First-principles data

## CaCu4As2 (R-3m)
r2SCAN meta-GGA results
volume per atom: 15.8 A^3/atom

## RhNiAl2 (P4/mmm)
MACE-MPA-0 (machine-learned potential) results
volume per atom: 12.8 A^3/atom

## ordered In0.25Ga0.75N (Pm)
GFN1-xTB (tight binding) results
volume per atom: 13.9 A^3/atom

## Ca3LuPd4 (Im-3m)
r2SCAN meta-GGA results
volume per atom: 20.9 A^3/atom

## AuCu3-type LuPt3
DFT (PBE) results
volume per atom: 17.1 A^3/atom
experiment: volume 16.33 Å³/atom (diffraction)

## CdPbSe2 (P-4m2)
PET-MAD-S 1.6 (machine-learned potential) results
volume per atom: 34.1 A^3/atom

## IrO2 (P4_2/mnm), at 1.5 GPa
r2SCAN meta-GGA results
volume per atom: 10.6 A^3/atom
experiment: IrO2 (P42/mnm) at ambient pressure: volume 10.68 Å³/atom (diffraction)

## PbZnF4 (I4_1/a)
r2SCAN meta-GGA results
volume per atom: 14.9 A^3/atom

## Na2LaSiO4F (I4/mcm)
DFT (PBEsol) results
volume per atom: 11.9 A^3/atom

## La3Th5P8 (C2/m)
r2SCAN meta-GGA results
volume per atom: 26.1 A^3/atom

## MgMn2Ti3O8 (R-3m)
r2SCAN meta-GGA results
volume per atom: 11.1 A^3/atom

## Tl3NiO6 (Cmc21)
r2SCAN+U results
volume per atom: 13.4 A^3/atom

## TaMo (Pm-3m)
DFT (PBEsol) results
volume per atom: 16.3 A^3/atom

## GaAs, (001) in-plane biaxial strain of +1.5%
DFT (PBEsol) results
volume per atom: 23.1 A^3/atom
experiment: unstrained GaAs (F-43m): volume 22.59 Å³/atom (diffraction)

## galena (PbS)
PET-OMAD-S (machine-learned potential) results
volume per atom: 25.7 A^3/atom
experiment: volume 25.98 Å³/atom (200 K, diffraction)

## zinc-blende CdSe (F-43m)
SCAN results
volume per atom: 28.6 A^3/atom
experiment: CdSe (P63mc): volume 28.05 Å³/atom (diffraction)

## CaC2-type BaO2, at 7.5 GPa
DFT (PBEsol) results
volume per atom: 14.8 A^3/atom
experiment: BaO2 (I4/mmm) at ambient pressure: volume 16.33 Å³/atom (diffraction)

## LiIO4 (P2/c)
r2SCAN meta-GGA results
volume per atom: 11.1 A^3/atom
experiment: LiIO4 (P21/c): volume 14.40 Å³/atom (diffraction)

## HfNb2C (P63/mmc)
PET-OMat-S (machine-learned potential) results
volume per atom: 16.3 A^3/atom

## TiNiSb (F-43m)
AM05 results
volume per atom: 16.9 A^3/atom
experiment: volume 16.92 Å³/atom (diffraction)

## D022 VAl3 (I4/mmm), -1.6% uniaxial deformation along [110]
r2SCAN meta-GGA results
volume per atom: 14.3 A^3/atom

## zinc blende Si0.5Ge0.5, (001) in-plane biaxial strain of -1%
CHGNet 0.3.0 (machine-learned potential) results
volume per atom: 22.0 A^3/atom

## CuIn (P6_3/mmc)
r2SCAN meta-GGA results
volume per atom: 18.6 A^3/atom

## YZnGe (P6_3/mmc)
r2SCAN meta-GGA results
volume per atom: 20.1 A^3/atom